1. w-boron nitride, uniaxial strain ∥ [11-20]: -1.5%: r2SCAN lattice constant a 2.541 Å, lattice constant c 4.215 Å, density 3.528 g/cm³, mean distance to the nearest neighbour 1.549 Å, shortest distance from N to its first shell of neighbours 1.549 Å, longest distance from N to its first shell of neighbours 1.578 Å [observed: unstrained BN (wurtzite (B4), P63mc): a = 2.55, c = 4.215 Å (X-ray powder diffraction); unstrained BN (wurtzite, P63mc): density = 3.48 g/cm³ (300 K)]
2. tungsten dioxide (Fm-3m), pressurized to 10 GPa: r2SCAN lattice constant a 4.871 Å, density 12.40 g/cm³, mean distance to the nearest neighbour 2.109 Å, shortest distance from O to its first shell of neighbours 2.109 Å, longest distance from O to its first shell of neighbours 2.109 Å, change in volume -2.844 % [observed: WO2 (δ, P21/c) at ambient pressure: density = 10.82 g/cm³ (theoretical (X-ray) density)]
3. skutterudite CeRu4P12: PBE0 lattice constant a 8.018 Å [observed: a = 8.038 Å (X-ray diffraction)]
4. sodium gallium hydride (Cmcm): r2SCAN lattice constant a 6.985 Å, lattice constant b 6.337 Å, lattice constant c 7.043 Å, density 2.061 g/cm³, mean distance to the nearest neighbour 1.697 Å [observed: a = 7.024, b = 6.458, c = 7.046 Å (diffraction, on the paper's own axes)]